DFT results

At the r2SCAN and r2SCAN+rVV10 level, MgCdTe2 (space group Pmc2_1) (remark: signs depend on the cell's orientation) shows a r33^el of 3.32 pm/V, a r23^el of -1.51 pm/V, a r51^el of -1.42 pm/V, a r13^el of -1.43 pm/V and a r42^el of -1.48 pm/V. At the r2SCAN with HSE06 band edges level, Li(i) in MgCN2 (space group P6_3/mmc) (remark: further charges may be stable) shows a (+1/0) defect level above the top of the valence band of 3.62 eV and a (+1/0) defect level below the bottom of the conduction band of 1.35 eV. At the r2SCAN+rVV10 shifted to the HSE06 gap level, C12H9BrCl3NO (space group P-1) shows a refractive index n at 19° from [100] (λ = 589 nm) of 1.72, a n(589 nm) at 34° from the b axis of 1.82 and a refractive index (589 nm, 37° from c) of 1.98. At the DFT-r2SCAN level, Ba3B2N4 (space group Immm) shows a 5p-projected electron count per Ba site in the occupied bands of 5.9, a barycentre of the filled part of the Ba 5p band referenced to the valence band edge Ev of -12.09 eV, a 2p-projected electron count per B site in the occupied bands of 1.5, a barycentre of the filled part of the B 2p band referenced to the valence band edge Ev of -3.04 eV, a 2p-projected electron count per N site in the occupied bands of 4.4 and a barycentre of the filled part of the N 2p band referenced to the valence band edge Ev of -2.26 eV. At the DFT-r2SCAN level, Na3Zr6N8 (space group P-3m1) shows an E_f of -1.56 eV/atom. According to r2SCAN+D3(BJ), Tl2Ga2SSe3 (space group R3m) has a ρ of 6.382 g/cc, a mean NN distance of 2.548 Å, a cell parameter a of 3.873 Å, a unit-cell parameter c of 49.10 Å and an average distance from the Tl site to its 4 nearest neighbors of 2.653 Å. According to r2SCAN with HSE06 band edges, Al on Ti's site in Ag2Ti4O9 (space group C2/m) (site 4i at 0.3 0 0.61) (remark: further charges may be stable) has an emission FWHM at 300 K for electron capture in charge state 0 of 0.53 eV. At the r2SCAN+rVV10 level, Mg3HgSe4 (space group Pmn2_1) shows a Ps of 50.9 μC cm⁻², an upper bound on the polarization switching barrier of 79.1 meV/atom, an upper bound to the double-well depth of the polar distortion of 79.1 meV/atom, an upper bound on the ideal switching field of 26.3 MV/cm and an energy of the nonpolar reference structure relative to the polar phase of 79.1 meV/atom. According to DFT-PBEsol, Ga2AlBP4 (space group Amm2) (-4.5% strain applied along the [010] axis) (remark: doubtful) has a direction-averaged optical dielectric constant of 10.59 and a directionally averaged long-wavelength refractive index of 3.254. At the DFT-r2SCAN level, antiperovskite Mn3InN shows a CIELAB lightness L* of 71, a redness (a*) of 2, a color parameter b* of 0.00 and a metric chroma C*ab of 2. According to r2SCAN+rVV10, FrPH (space group P1) has a ⟨V_Bader⟩(Fr) of 45.4 Å^3, a ⟨V_Bader⟩(P) of 33.4 Å^3 and a ⟨V_Bader⟩(H) of 11.2 Å^3. According to r2SCAN+rVV10, Fm-3m BaS(100) grown on P4/nmm LaSF(001) has a work of separation per unit area of 0.349 J/m², a shortest distance across the interface of 3.21 Å and an interface dipole Δ of -0.632 eV. At the DFT-HSE06 level, gamma-GeSe shows a theoretical bandgap of 0.22 eV. Measurements on GeSe (P63mc) find an optical gap of 0.5 eV (nanostructure, doped, 295 K, synchrotron FTIR absorbance). At the r2SCAN+SOC level, Tl2ThBr6 (space group P2_1/c) shows a SOC-induced valence-band spin splitting of 0.00 meV, a VB spin-splitting coefficient α of 0.00 eV Å, a SOC-induced conduction-band spin splitting of 0.00 meV and a spin-splitting strength α in the conduction band of 0.00 eV Å. At the HISS level, UBi2 (space group P4/nmm) (remark: not the ground state) shows a mean density of states in a window of roughly ±0.2 eV centred on EF of 0.613 states/eV per atom, a degree of spin polarisation around EF of 1.27 % and a largest local magnetic moment (spin contribution) of 2.845 μ_B. In the lab, it shows an ordered moment of 2.1 μB (Cu2Sb type, for U, neutron diffraction). According to r2SCAN+rVV10 with HSE06 band edges, MoSTe on WTeS (remark: this method failed a lab check: barrier for holes) has a VBM of WTeS relative to MoSTe of -1.19 eV. At the TPSS level, Mg3Hg2ZnSe6 (space group P3m1) shows a theoretical lowest direct bandgap of 0.356 eV. At the DFT-r2SCAN level, Dy2S3 (space group Pnma) (temperature: 600 K) shows a cutoff frequency for 50% of the phonon heat transport of 51 cm⁻¹ and a cutoff frequency for 90% of the phonon heat transport of 130 cm⁻¹. At the DFT-r2SCAN level, Sc6GeAs2Se3 (space group C2/m) shows a Drude plasma frequency of 4.02 eV, a r.m.s. Fermi speed of 6.41 ×10⁵ m/s, a ρλ of 19.9 ×10⁻¹⁶ Ω m², a minimum plasma frequency of 3.79 eV, a largest principal value of ωp of 4.19 eV and a product of resistivity and electron mean free path along the most favourable axis of 18.6 ×10⁻¹⁶ Ω m². According to r2SCAN+rVV10, UCl2F2 (space group C2/m) has an electron m* (∥ b) of 16 m₀ and an electron effective mass in a direction tilted 5 degrees from the a axis of 24 m₀. At the DFT (LDA) level, SrAl2C2 (space group P-3m1) shows a theoretical lowest direct bandgap of 1.243 eV. At the DFT-r2SCAN level, Sr2Cu4SbAs3 (space group P-4m2) shows an E_f of -0.57 eV/atom. According to LAK, ScGaN2 (space group Cm) (+2% strain applied along the [010] axis) has a theoretical bandgap of 2.51 eV. At the DFT-r2SCAN level, 6H-BaRuO3 (space group P63/mmc) shows a ρλ along the worst axis of 74.0 ×10⁻¹⁶ Ω m² and a degree of transport spin polarisation of -100 %.